First-principles data

Within DFT (r2SCAN), TiV4Mo5 [No. 123] is found to have a ΔE_f of -0.10 eV/atom.
Within r2SCAN+rVV10, corrected for spin-orbit coupling, CsSnI3 [No. 62] (remark: it relaxed far from the starting structure) is found to have a ΔE_f of -1.04 eV/atom.
Within r2SCAN+rVV10, CsLiCeTe3 [No. 11] is found to have a ΔE_f of -1.36 eV/atom.
Cu16PdIn8Al8S31 [No. 1] was studied in r2SCANh, where its ΔE_f equals -0.82 eV/atom.
In experiments on U3Si (I4/mcm), the formation enthalpy is -22 kcal/mol, or -0.239 eV/atom (298 K). Within HSE06, corrected for spin-orbit coupling, tetragonal U3Si is found to have a ΔE_f of -0.38 eV/atom.
In experiments on Co2TiGa (Fm-3m), the formation enthalpy is -217 kJ/mol (at 298 K, by direct synthesis calorimetry). Co2TiGa [No. 225] was studied in revPBE+D3, where its ΔE_f equals -0.61 eV/atom.
Within DFT (r2SCAN), Sc3AlO [No. 65] is found to have a ΔE_f of -1.52 eV/atom.
As measured, BaF2 (Fm-3m) has a formation enthalpy of -1200 kJ/mol, or -4.146 eV/atom (298 K). fluorite-type BaF2 was studied in DFT (PBEsol), where its ΔE_f equals -3.93 eV/atom.
SrCaLa2Rh [No. 123] was studied in DFT (r2SCAN), where its ΔE_f equals -0.32 eV/atom.
LiAgTaNbO6 [No. 146] was studied in DFT (PBEsol), where its ΔE_f equals -2.30 eV/atom.
Ca2SmTaO6 [No. 7] was studied in DFT (r2SCAN), where its ΔE_f equals -3.44 eV/atom.
SrMg3TiN4 [No. 8] was studied in DFT (r2SCAN), where its ΔE_f equals -1.23 eV/atom.
TaRu4Ga3 [I4/mmm] was studied in r2SCAN+rVV10, where its ΔE_f equals -0.52 eV/atom.
Within r2SCAN-L, Zr2TaN3 [No. 71] is found to have a ΔE_f of -1.57 eV/atom.
Within MACE-MPA-0 (machine-learned potential), Ni3In2 [No. 164] is found to have a ΔE_f of -0.01 eV/atom.
SrHI2 [C2/m] was studied in r2SCAN+rVV10, where its ΔE_f equals -1.44 eV/atom.